Task: estimate the HSE result for cubic indium monotelluride (InTe) (Fm-3m) (under 1.5 GPa).
Answer: calculated band-gap energy 0.0 eV
Measurements on InTe (tetragonal TlSe-type, I4/mcm) at ambient pressure find a band gap of 0.4 eV (77 K, scanning tunnelling spectroscopy).